First-principles data

crystal, symmetry, case, method, remark, net spin moment [μB per atom], experimental value
Mn2AlO6, -, "film with its surfaces parallel to the (10-10) planes, about 8 Å thick (on the ordered crystal's own axes), with Zn for the outermost Mn", DFT (PBEsol), -, 0.00, -
orthorhombic NdMnO3, -, -, hybrid DFT (HSE06), 4f moments left out, 0.00, -
Dy6Fe2In, Immm, -, DFT (r2SCAN), 4f moments left out; the magnetic order is undecided, 0.25, -
Sr24W7SeO48, P-1, -, r2SCANh, -, 0.00, -
Cr4GeC2As, P-6m2, -, hybrid DFT (HSE06), -, 1.41, -
Cs2NaFe(CN)6, P2_1/c, -, DFT (r2SCAN), -, 0.06, -
cubic perovskite SrFeO3, Pm-3m, "+4.5% uniaxial strain along [001], other dimensions held", LDA+U, -, 0.85, "unstrained SrFeO3 (Pm-3m): saturation moment per atom = 0.7 μB (in a saturating field, 4 K, pulsed-field magnetization along [111])"
NaInTe2, I4/mcm, -, hybrid DFT (HSE06), -, 0.00, -
RbOCN, Pbcm, -, r2SCAN+rVV10, -, 0.00, -
Sr3ScV2O9, P-3m1, -, r2SCAN+U, -, 0.07, -
SrPaS3, Pnma, -, DFT (r2SCAN), -, 0.00, -
SrMgPdGa, R3m, -, DFT (r2SCAN), -, 0.05, -
Cr2Pd6Cu, Fmmm, -, DFT (r2SCAN), -, 0.00, -
Ti3PdPt2ZnIn2, Amm2, -, DFT (r2SCAN), -, 0.00, -
KPd(SO4)2, C2/m, -, DFT (r2SCAN), -, 0.00, -
Li2PdZn, Fm-3m, -, DFT (r2SCAN), -, 0.00, -
SnAs2O5, C2/c, -, DFT (r2SCAN), -, 0.00, -
NbVRh4Sn2, Cmmm, -, r2SCAN+SOC, not the ground state, 0.28, -
C20H31N8O11V3Zn2, P1, -, r2SCAN+rVV10, -, 0.00, -
Cr, Im-3m, "(311) surface, 4.7 Å film", DFT (PBEsol), doubtful, 0.29, -
Pd4Ni, I4/mmm, -2% uniaxial strain along [110], DFT (PBEsol), -, 0.41, -
Ba2SiSb6, R-3m, -, DFT (r2SCAN), -, 0.00, -
ScBS3, Pnma, -, DFT (r2SCAN), -, 0.00, -
AuGe2, Pnnm, -, DFT (r2SCAN), -, 0.00, -
CoIrAl2, P4/mmm, 3 + 3 superlattice, DFT (PBEsol), -, 0.06, -
Cr2Cu3Sb4, P63/mmc, -, DFT (r2SCAN), -, 0.00, -
ZnVO3, C2/c, -, r2SCAN+U, -, 0.20, -
Mn3Ir5, Cmmm, -, DFT (r2SCAN), -, 0.26, -
Ti6FeS2, P-62m, -, DFT (r2SCAN), -, 0.03, -
NiSbAs, P213, -, DFT (r2SCAN), -, 0.00, -
Y2Ti2Si3, Cmcm, -, DFT (r2SCAN), the magnetic order is undecided, 0.00, -
AgCoF4, Cmmm, "(010) surface, 10.9 Å film", hybrid DFT (HSE06), not the ground state, 0.67, -